First-principles data

Calculations on Mg2Pb4S3Se3 (space group Cm) with DFT (r2SCAN) yield an average electron effective mass of 0.29 m0.
Calculations on In3Te2 (space group P-3m1) with r²SCAN+rVV10 yield a current spin polarization P (majority minus minority) of 0.00 %, an rms electron velocity at the Fermi level of 5.24 10⁵ m/s, a minimum plasma frequency over all directions of 3.16 eV, a ρ0λ of 27.1 10⁻¹⁶ Ω m², a ρ × λ (best axis) of 26.4 10⁻¹⁶ Ω m² and a ρ0λ along the worst transport axis of 27.5 10⁻¹⁶ Ω m².
Calculations on Co(0001) in contact with polar orthorhombic hafnia-type HfO2(110) with r²SCAN+rVV10 with HSE06 band edges yield an electron injection barrier of 2.85 eV.
With hybrid DFT (HSE06), we obtain for C24H26N4O14 (space group P-1) a calculated minimum vertical gap between the valence and conduction bands of 3.65 eV and a calculated band gap with SOC of 3.63 eV.
With DFT (r2SCAN), we obtain for Mn2Pd8Al (space group C2/m) a magnetic moment per atom of 0.00 μB per atom.
With DFT (r2SCAN), we obtain for CrPt6Cu (space group P4/mmm) a bulk elastic modulus of 240 GPa.
With SevenNet-0 (machine-learned potential), we obtain for Ru7Ir (space group I4/mmm) (remark: without LO-TO splitting) a highest Γ-point phonon frequency of 185 cm-1.
Calculations on La5Mg4Ga4 (space group I4/m) with DFT (r2SCAN) (remark: elastically unstable) yield a single-crystal elastic constant C16 of 10.0 GPa.
Calculations on Ru4RhGa5 (space group P4/mmm) with DFT (r2SCAN) yield a single-crystal elastic constant C11 of 335 GPa, a single-crystal elastic constant C12 of 165 GPa, a single-crystal elastic constant C13 of 167 GPa, a single-crystal elastic constant C33 of 342 GPa, a single-crystal elastic constant C44 of 113 GPa and a single-crystal elastic constant C66 of 118 GPa.
With DFT (r2SCAN), we obtain for La2NiN (space group Cmcm) a partial DOS of La 5d states at EF per eV and La atom of 0.56, a partial DOS of La 4f states at EF per eV and La atom of 0.065, a partial DOS of Ni 3d states at EF per eV and Ni atom of 0.36 and a partial DOS of N 2p states at EF per eV and N atom of 0.065.
Calculations on ZrPd3In2 (space group P4/mmm) with DFT (r2SCAN) yield a CIE 1976 lightness of 79, a CIELAB a* (+ red, − green) of 4, a b* of 11 and a metric chroma C*ab of 12.
Calculations on C6H10F6N2Si (space group P2/c) (at 8 GPa) with rVV10 yield a volume of 7.6 Å3/atom. Experiment gives C6H10F6N2Si (P2/c) at ambient pressure a volume of 9.40 Å³/atom (100 K, diffraction).